Ga5P4As (#166); HSE06 (remark: doubtful: it includes the strain energy of another functional's geometry); energy of formation: -0.02 eV per atom
Sc7S (#63); r2SCAN; energy of formation: -0.47 eV per atom
AuPt3Pd8 (#2); r2SCAN; energy of formation: -0.03 eV per atom
Mn2TiTe6 (#12); TM (remark: doubtful: it includes the strain energy of another functional's geometry); energy of formation: -0.44 eV per atom
β-Ag2Te; r2SCAN+D3; energy of formation: -0.08 eV per atom [experimental value: formation enthalpy = -36 kJ/mol (monoclinic, 298 K)]
AcCrO4Br (C2/m); r2SCAN; energy of formation: -2.51 eV per atom
MoW2C2Si (#8); BEEF-vdW (remark: doubtful: it includes the strain energy of another functional's geometry); energy of formation: 0.14 eV per atom
Al4PtOs3 (#47); r2SCAN; energy of formation: -0.66 eV per atom
AlB2-type HfB2 (P6/mmm); LDA; energy of formation: -1.17 eV per atom [experimental value: formation enthalpy = -336.1 kJ/mol (298 K)]
Mn4AlGeC2 (P-6m2); r2SCAN; energy of formation: -0.12 eV per atom
WRb2Br4Cl2 (#12); r2SCAN+U+rVV10; energy of formation: -1.40 eV per atom
BiY3O2S4 (#8); r2SCAN+D3(BJ) (remark: doubtful: it includes the strain energy of another functional's geometry); energy of formation: -2.44 eV per atom
LiNiO2 (P21/c); r2SCAN+U; energy of formation: -1.51 eV per atom [experimental value: LiNiO2 (R-3m): formation enthalpy = -593.2 kJ/mol (powder, 298 K, high-temperature oxide melt drop solution calorimetry)]
CuMg2InS4 (Pmn21); HSE06; energy of formation: -1.10 eV per atom
Al7Se10 (#155); r2SCAN+rVV10; energy of formation: -0.97 eV per atom
Bi4AuRh (#123); r2SCAN+rVV10; energy of formation: -0.09 eV per atom
NiPdPtZr3Si3 (#189); r2SCAN; energy of formation: -0.85 eV per atom
IrCa3O5 (#12); r2SCAN; energy of formation: -2.45 eV per atom
Ag3Cl2F (#139); r2SCAN; energy of formation: -0.80 eV per atom
zinc-blende GeSi (#216); HSE06+D3; energy of formation: 0.02 eV per atom
Pr3WO9B (#173); r2SCAN; energy of formation: -3.25 eV per atom
Na4Mn3USe8 (R-3m); r2SCAN; energy of formation: -1.20 eV per atom
PdK2P2 (#63); r2SCAN+rVV10; energy of formation: -0.62 eV per atom
SnPtO4 (#10); r2SCAN; energy of formation: -1.22 eV per atom